According to DFT (r2SCAN), tetragonal Sc12GaAl3 (space group No. 123) has an energy above the hull (EAH) of 40 meV/atom, an E_coh per atom of 4.15 eV per atom, a DOS at the Fermi level of 0.75 per eV per atom, a γ_band of 28.3 mJ/(mol K²) and a density ρ of 3.30 g/cm3. At the PBEsol+DMFT level, hexagonal NiMoSb2 (space group No. 194) shows a Sommerfeld coefficient γ of 4.808 mJ/(mol K²). At the DFT (r2SCAN) level, monoclinic La5Ga (space group No. 12) shows an energy above the hull (EAH) of 58 meV/atom, an E_coh per atom of 3.94 eV per atom, a DOS at the Fermi level of 1.07 per eV per atom, a γ_band of 15.12 mJ/(mol K²) and a density ρ of 6.13 g/cm3. According to DFT (r2SCAN), Sc5Ga2Sb (space group I4/mcm) has an energy above the hull (EAH) of 9 meV/atom, an E_coh per atom of 4.28 eV per atom, a DOS at the Fermi level of 0.83 per eV per atom, a γ_band of 15.60 mJ/(mol K²), a density ρ of 4.70 g/cm3 and a formation energy E_f calculated with spin–orbit coupling (SOC) of -0.730 eV per atom. At the DFT (r2SCAN) level, rhombohedral BaNi2Ir (space group No. 166) shows an energy above the hull (EAH) of 26 meV/atom, an E_coh per atom of 4.75 eV per atom, a DOS at the Fermi level of 1.25 per eV per atom, a γ_band of 11.76 mJ/(mol K²), a density ρ of 8.95 g/cm3 and a formation energy E_f calculated with spin–orbit coupling (SOC) of -0.139 eV per atom. According to DFT (r2SCAN), marcasite-type RuTe2 has a CV at 50 K of 18.9 J/(mol K), a CV at 100 K of 47.7 J/(mol K), a CV at 200 K of 66.3 J/(mol K), a CV at 298 K of 70.8 J/(mol K), a CV at 600 K of 73.8 J/(mol K) and a CV at 1000 K of 74.4 J/(mol K). Experiment gives RuTe2 (Pa-3) a heat capacity of 72.42 J/(mol K) (powder, 298.15 K, adiabatic calorimetry). At the DFT (r2SCAN) level, Ca2PdPt (space group P4/mmm) shows an energy above the hull (EAH) of 30 meV/atom, an E_coh per atom of 4.29 eV per atom, a DOS at the Fermi level of 0.23 per eV per atom, a γ_band of 2.20 mJ/(mol K²), a density ρ of 7.52 g/cm3 and a formation energy E_f calculated with spin–orbit coupling (SOC) of -0.771 eV per atom. At the DFT (r2SCAN) level, tetragonal SrIr3Ga4 (space group No. 123) shows an energy above the hull (EAH) of 99 meV/atom, an E_coh per atom of 4.83 eV per atom, a DOS at the Fermi level of 0.45 per eV per atom, a γ_band of 8.56 mJ/(mol K²), a density ρ of 10.65 g/cm3 and a formation energy E_f calculated with spin–orbit coupling (SOC) of -0.502 eV per atom.